According to r2SCAN, of the electrons alone, at long wavelengths, orthorhombic KMgPO$_{4}$ [Pna2$_{1}$, No. 33] has a birefringence of 0.011 and a refractive index of 1.514. According to DFT-PBE, CaF2-type CoSi$_{2}$ (8 GPa) has an average volume per atom of 12 Å³/atom. As measured, CoSi2 (Fm-3m) at ambient pressure has a volume of 12.87 Å³/atom (diffraction). At the GFN1-xTB (tight binding) level, omega-phase Ti shows an average volume per atom of 18 Å³/atom. Experimentally, Ti (P63/mmc) has a volume of 17.64 Å³/atom (diffraction). According to MACE-MPA-0 (machine-learned potential), rhombohedral ScTiO$_{3}$ [R3m, No. 160] has an enthalpy of formation of -3.0 eV atom⁻¹. According to DFT-HSE06, monoclinic WB$_{2}$O$_{6}$ [C2, No. 5] has a computed electronic band gap of 4.0 eV. According to PET-OMAD-S (machine-learned potential), cubic MgTe [Fm$\bar{3}$m, No. 225] has an average volume per atom of 26 Å³/atom. Measurements on MgTe (P63mc) find a volume of 33.00 Å³/atom (diffraction). At the r2SCAN+rVV10 level, In2SeS [Pmma] shows an electron density-of-states effective mass of 0.47 m_0, a lightest principal electron mass of 0.12 m_0, a largest principal value of the conduction-band effective mass tensor of 0.97 m_0, an energy of the next band above the CBM at the same k-point, relative to the CBM of 0.82 eV, a hole DOS mass of 0.56 m_0 and a lowest hole effective mass in any crystal direction of 0.25 m_0. According to EAM (force field), B2 MgAg (+4.5% (001) biaxial strain) has an average volume per atom of 20 Å³/atom. In the lab, unstrained MgAg (Pm-3m) shows a volume of 18.00 Å³/atom (diffraction).